Simulation summary

Crystal, Symmetry, Functional, Result, observed
La2RhPt3As4, P-4m2, r2SCAN, E_hull 79 meV atom⁻¹; E_coh per atom 5.21 eV atom⁻¹; electronic DOS g(EF) 0.37 per eV per atom; Sommerfeld parameter γ from the bare DOS at EF 8.7 mJ/(mol K²); calculated density 10.77 g/cm³; DFT+SOC formation energy -1.011 eV atom⁻¹, -
Hf5Ru4Cu, P4/mmm, r2SCAN, E_hull 20 meV atom⁻¹; E_coh per atom 6.80 eV atom⁻¹; electronic DOS g(EF) 0.33 per eV per atom; Sommerfeld parameter γ from the bare DOS at EF 7.8 mJ/(mol K²); calculated density 13.39 g/cm³; DFT+SOC formation energy -0.715 eV atom⁻¹, -
TiFePt14, P4/mmm, r2SCAN, E_hull 37 meV atom⁻¹; E_coh per atom 5.88 eV atom⁻¹; electronic DOS g(EF) 1.01 per eV per atom; Sommerfeld parameter γ from the bare DOS at EF 38.2 mJ/(mol K²); calculated density 19.51 g/cm³; DFT+SOC formation energy -0.308 eV atom⁻¹, -
RuRhPt, I4mm, r2SCAN, E_hull 8 meV atom⁻¹; E_coh per atom 5.84 eV atom⁻¹; electronic DOS g(EF) 0.86 per eV per atom; Sommerfeld parameter γ from the bare DOS at EF 6.06 mJ/(mol K²); calculated density 15.6 g/cm³; DFT+SOC formation energy -0.029 eV atom⁻¹, -
LiS4Y3, #221, r2SCAN, E_hull 0.0 meV atom⁻¹; E_coh per atom 5.45 eV atom⁻¹; electronic DOS g(EF) 0.21 per eV per atom; Sommerfeld parameter γ from the bare DOS at EF 3.92 mJ/(mol K²); calculated density 4.04 g/cm³, -
Ca2CuPd2, #43, r2SCAN, E_hull 16 meV atom⁻¹; E_coh per atom 3.81 eV atom⁻¹; electronic DOS g(EF) 0.36 per eV per atom; Sommerfeld parameter γ from the bare DOS at EF 4.20 mJ/(mol K²); calculated density 5.73 g/cm³, -
Ca2IrNZn, #123, r2SCAN, E_hull 100 meV atom⁻¹; E_coh per atom 4.13 eV atom⁻¹; electronic DOS g(EF) 0.25 per eV per atom; Sommerfeld parameter γ from the bare DOS at EF 2.90 mJ/(mol K²); calculated density 6.19 g/cm³; DFT+SOC formation energy -0.612 eV atom⁻¹, -
InPt9Sb2, #123, r2SCAN, E_hull 73 meV atom⁻¹; E_coh per atom 5.14 eV atom⁻¹; electronic DOS g(EF) 0.34 per eV per atom; Sommerfeld parameter γ from the bare DOS at EF 9.6 mJ/(mol K²); calculated density 17.77 g/cm³; DFT+SOC formation energy -0.220 eV atom⁻¹, -
Ba3C4Ni, #12, r2SCAN, E_hull 19 meV atom⁻¹; E_coh per atom 5.31 eV atom⁻¹; electronic DOS g(EF) 0.42 per eV per atom; Sommerfeld parameter γ from the bare DOS at EF 7.92 mJ/(mol K²); calculated density 5.11 g/cm³, -
Ag2SnV3S6, P-62m, r2SCAN, E_hull 130 meV atom⁻¹; E_coh per atom 4.16 eV atom⁻¹; electronic DOS g(EF) 0.57 per eV per atom; Sommerfeld parameter γ from the bare DOS at EF 16.2 mJ/(mol K²); calculated density 5.31 g/cm³; DFT+SOC formation energy -0.767 eV atom⁻¹, -
Ni5TeZn, #123, r2SCAN, E_hull 104 meV atom⁻¹; E_coh per atom 3.92 eV atom⁻¹; electronic DOS g(EF) 0.38 per eV per atom; Sommerfeld parameter γ from the bare DOS at EF 6.30 mJ/(mol K²); calculated density 8.91 g/cm³; DFT+SOC formation energy -0.055 eV atom⁻¹, -
Pt5SnP, P4/mmm, r2SCAN, E_hull 19 meV atom⁻¹; E_coh per atom 5.42 eV atom⁻¹; electronic DOS g(EF) 0.33 per eV per atom; Sommerfeld parameter γ from the bare DOS at EF 5.46 mJ/(mol K²); calculated density 16.8 g/cm³; DFT+SOC formation energy -0.367 eV atom⁻¹, -
CaCu4Mg8, #139, r2SCAN, E_hull 44 meV atom⁻¹; E_coh per atom 2.48 eV atom⁻¹; electronic DOS g(EF) 0.41 per eV per atom; Sommerfeld parameter γ from the bare DOS at EF 12.7 mJ/(mol K²); calculated density 3.33 g/cm³, -
MoNi2W, #6, r2SCAN, E_hull 79 meV atom⁻¹; E_coh per atom 5.69 eV atom⁻¹; electronic DOS g(EF) 0.87 per eV per atom; Sommerfeld parameter γ from the bare DOS at EF 8.24 mJ/(mol K²); calculated density 12.71 g/cm³; DFT+SOC formation energy 0.041 eV atom⁻¹, -
AuSn3Te4, R3m, r²SCAN+rVV10, E_hull 47 meV atom⁻¹; E_coh per atom 3.21 eV atom⁻¹; electronic DOS g(EF) 0.37 per eV per atom; Sommerfeld parameter γ from the bare DOS at EF 6.96 mJ/(mol K²); calculated density 7.12 g/cm³; DFT+SOC formation energy -0.175 eV atom⁻¹, -
Au4Mg2SnZn, #166, r2SCAN, E_hull 61 meV atom⁻¹; E_coh per atom 3.09 eV atom⁻¹; electronic DOS g(EF) 0.25 per eV per atom; Sommerfeld parameter γ from the bare DOS at EF 4.64 mJ/(mol K²); calculated density 11.79 g/cm³; DFT+SOC formation energy -0.355 eV atom⁻¹, -
La12Fe3In2, I4/mmm, r2SCAN, E_hull 101 meV atom⁻¹; E_coh per atom 3.96 eV atom⁻¹; electronic DOS g(EF) 0.89 per eV per atom; Sommerfeld parameter γ from the bare DOS at EF 35.7 mJ/(mol K²); calculated density 6.29 g/cm³, -
PbYb2, #194, r2SCAN, E_hull 0.0 meV atom⁻¹; E_coh per atom 2.93 eV atom⁻¹; electronic DOS g(EF) 0.58 per eV per atom; Sommerfeld parameter γ from the bare DOS at EF 4.08 mJ/(mol K²); calculated density 10.53 g/cm³; DFT+SOC formation energy -0.637 eV atom⁻¹, "PbYb2 (Pnma): formation enthalpy = -201 kJ/mol (300 K, direct synthesis calorimetry)"
Ni2PdV2, #127, r2SCAN, E_hull 83 meV atom⁻¹; E_coh per atom 4.71 eV atom⁻¹; electronic DOS g(EF) 0.46 per eV per atom; Sommerfeld parameter γ from the bare DOS at EF 5.40 mJ/(mol K²); calculated density 8.62 g/cm³, -
CaScZn4, #47, r2SCAN, E_hull 46 meV atom⁻¹; E_coh per atom 2.32 eV atom⁻¹; electronic DOS g(EF) 0.47 per eV per atom; Sommerfeld parameter γ from the bare DOS at EF 6.72 mJ/(mol K²); calculated density 5.11 g/cm³, -
GaNV2, #160, r2SCAN, E_hull 21 meV atom⁻¹; E_coh per atom 5.09 eV atom⁻¹; electronic DOS g(EF) 0.62 per eV per atom; Sommerfeld parameter γ from the bare DOS at EF 5.84 mJ/(mol K²); calculated density 6.70 g/cm³, -
YCu4Ga8, I4/mmm, r2SCAN, E_hull 57 meV atom⁻¹; E_coh per atom 3.48 eV atom⁻¹; electronic DOS g(EF) 0.29 per eV per atom; Sommerfeld parameter γ from the bare DOS at EF 8.7 mJ/(mol K²); calculated density 7.55 g/cm³, -
CuPt3, #166, r2SCAN, E_hull 55 meV atom⁻¹; E_coh per atom 5.32 eV atom⁻¹; electronic DOS g(EF) 1.09 per eV per atom; Sommerfeld parameter γ from the bare DOS at EF 10.32 mJ/(mol K²); calculated density 18.61 g/cm³; DFT+SOC formation energy -0.082 eV atom⁻¹, -
CaNi2Sr, #38, r2SCAN, E_hull 86 meV atom⁻¹; E_coh per atom 3.30 eV atom⁻¹; electronic DOS g(EF) 0.55 per eV per atom; Sommerfeld parameter γ from the bare DOS at EF 5.16 mJ/(mol K²); calculated density 4.25 g/cm³, -